* C6MoNbSi4 [P3m1]: MACE-MPA-0 (machine-learned potential) V/N 11.6 Å^3/atom
* CdSe2Sn [C2/m]: PET-OMAD-S (machine-learned potential) V/N 24.1 Å^3/atom
* WAs2 (tungsten diarsenide) [P-6m2]: LDA V/N 18.4 Å^3/atom
* BaF6Pb2 [Immm]: r2SCAN+U V/N 18.1 Å^3/atom
* MoO6Sr3 [C2/m], [010] axis strained uniaxially by -2.25%: r2SCAN V/N 14.7 Å^3/atom
* B6Ta2TiV2 [Cmmm]: r2SCAN V/N 9.7 Å^3/atom
* AlMn3V2 [Cmmm]: r2SCAN V/N 13.7 Å^3/atom
* Cu5MnO4 [C2/m]: r2SCAN+U V/N 12.1 Å^3/atom
* HfNbP [Pnma]: r2SCAN V/N 16.7 Å^3/atom
* Pt8Zr [I4/mmm]: BLYP V/N 17.1 Å^3/atom
* C6H8CdN6O6 [P21/c]: r2SCAN+rVV10 V/N 9.9 Å^3/atom [experiment: volume = 10.56 Å³/atom (298 K, diffraction)]
* TaW4 [R-3m], (11-20) biaxial strain, ε = +2%: r2SCAN V/N 16.6 Å^3/atom